The measured first ionization energy of manganese is 7.43 eV.

For iron, the first ionization energy is 7.90 eV.

In the gas phase, cobalt has a first ionization energy of 7.88 eV as a free atom.

The first ionization energy of nickel is 7.64 eV.

The element copper has a first ionization energy of 7.73 eV.

What is the first ionization energy of zinc? It is 9.39 eV.

Tables give the first ionization energy of gallium as 6.00 eV.

What is the first ionization energy of germanium? It is 7.90 eV.

Arsenic's first ionization energy is 9.79 eV.

In the gas phase, selenium has a first ionization energy of 9.75 eV as a free atom.